First-principles data

Crystal  Space group  Case  Method  Remark  Result  measured
Ca<sub>3</sub>RuO<sub>6</sub>  C2/m  fixed Ba<sub>3</sub>RuO<sub>6</sub> cell  hybrid DFT (HSE06)  -  largest spin moment on one atom 1.632 μB  -
RbNa5As2  Immm  neutral Na vacancy (2-fold site), 32-atom cell  DFT (r2SCAN)  -  largest spin moment on one atom 0.183 μB  -
Mn<sub>2</sub>CoAl  F-43m  +1.5% biaxial strain in (110), no Poisson relaxation  hybrid DFT (HSE06)  -  largest spin moment on one atom 3.755 μB  -
Ba2CrSbO6  Fm-3m  -  hybrid DFT (HSE06)  -  largest spin moment on one atom 2.621 μB  -
MnPtO<sub>4</sub>  P-1  -  vdW-DF-cx  -  largest spin moment on one atom 2.747 μB  -
NiO  R-3m  -0.75% uniaxial strain along [11-20]  WC+U  -  largest spin moment on one atom 1.728 μB  unstrained NiO (rhombohedral, R-3m): ordered moment 2 μB (for Ni, neutron diffraction)
MnPtSe<sub>4</sub>  C2/m  two-dimensional (2D) nanosheet, 2 monolayers  rVV10  not the ground state  largest spin moment on one atom 2.990 μB  -
CrPt<sub>3</sub>  P6<sub>3</sub>/mmc  ↑↑↓↓ spin order  DFT (r2SCAN)  -  largest spin moment on one atom 3.269 μB  CrPt3 (Pm-3m): ordered moment 2.22 μB (for Cr, 300 K, ordered alloy)
MnSO<sub>4</sub>  Cmcm  +4.5% [010]/[100] shear strain  hybrid DFT (HSE06)  -  largest spin moment on one atom 4.237 μB  MnSO4 (Cmcm): ordered moment 4.8 μB (for Mn, at 4.2 K, by neutron diffraction, on a polycrystal)
Sc<sub>2</sub>V<sub>2</sub>O<sub>7</sub>  C2/m  AFM, alternating (110) planes  DFT (r2SCAN)  -  largest spin moment on one atom 0.830 μB; energy relative to the ferromagnetic start 224.7 meV per V atom  -
CsIrF<sub>6</sub>  R-3m  ε_[0001] = +1.5%, uniaxial  MN15-L  -  largest spin moment on one atom 1.488 μB  -
CrTe<sub>2</sub>  Pnnm  (001) in-plane biaxial strain of -1%  hybrid DFT (HSE06)  not the ground state  largest spin moment on one atom 3.021 μB  -
Ba<sub>2</sub>FeCd  R3m  -  hybrid DFT (HSE06)  -  largest spin moment on one atom 3.429 μB  -
Mg2TiNbO6  R3  -  hybrid DFT (HSE06)  -  largest spin moment on one atom 0.732 μB  -
Mg<sub>2</sub>MoInO<sub>6</sub>  R3  -  MVS  -  largest spin moment on one atom 0.876 μB  -
FeTlK2O4  I-4, #82  -  PBEsol+U  not the ground state  largest spin moment on one atom 3.676 μB  -
stannite CuMn<sub>2</sub>InSe<sub>4</sub>  -  (001) in-plane biaxial strain of -1.5%  r²SCAN+rVV10  -  largest spin moment on one atom 4.318 μB; energy relative to the unstrained cell 1.808 meV/atom; mean in-plane stress, positive in tension -0.801 GPa  -
BaSrFe<sub>2</sub>O<sub>6</sub>  P4/mmm  120° spiral magnetic order  DFT-PBEsol  -  largest spin moment on one atom 2.778 μB  -
K<sub>2</sub>NiCl<sub>5</sub>  I4mm  -  r²SCAN50  -  largest spin moment on one atom 1.540 μB  -
Pr2Zr2O5S2  I4/mmm  at 5 GPa  DFT (r2SCAN)  -  largest spin moment on one atom 1.864 μB  -
MgMnCoPt  P-42m  -  DFT-PBEsol  doubtful: the result may have an error that comes from the set-up or the analysis  largest spin moment on one atom 3.117 μB  -
Mg<sub>3</sub>VO<sub>4</sub>  P2/c  -  mTASK  -  largest spin moment on one atom 2.734 μB  -
RbMnCl<sub>3</sub>  P4/mbm  magnetic configuration: parallel  N12  -  largest spin moment on one atom 4.417 μB  RbMnCl3 (phase not stated): ordered moment 4.2 μB (for Mn, 4.2 K, from (102) magnetic line, neutron diffraction)
hexagonal U<sub>3</sub>O<sub>8</sub>  -  -  hybrid DFT (HSE06)  -  largest spin moment on one atom 0.590 μB  -
CoAs<sub>2</sub>O<sub>6</sub> (11-20) surface  P-31m  d<sub>slab</sub> = 7.2 Å  DFT (r2SCAN)  not the ground state  largest spin moment on one atom 2.641 μB  -
AmOBr  -  two-dimensional (2D) nanosheet, under an in-plane biaxial strain of +0.75%  PBEsol+U  -  largest spin moment on one atom 5.362 μB; energy relative to the unstrained cell 1.012 meV/atom; mean in-plane stress, positive in tension 0.898 N/m  -
VS2  R-3m  -  HSE06+D3(BJ)  -  largest spin moment on one atom 1.139 μB  -
CsOsF6  R-3  -1.5% uniaxial strain along [1-100]  GAM  -  largest spin moment on one atom 2.206 μB; energy relative to the unstrained cell 0.127 meV/atom; uniaxial stress, positive in tension -0.072 GPa  -
Fe2P2O7  C2/m  +1% uniaxial strain along [010], other dimensions held  TASK  -  largest spin moment on one atom 3.762 μB  -
Rb2MgMnF6  P4/mmm  -  rSCAN  not the ground state  largest spin moment on one atom 4.617 μB  -
Cs4IrO4  C2/m  -  optB86b-vdW  -  largest spin moment on one atom 1.588 μB  -
Cs2CrClBr5  I4mm  spins ferromagnetic  hybrid DFT (HSE06)  -  largest spin moment on one atom 2.339 μB  -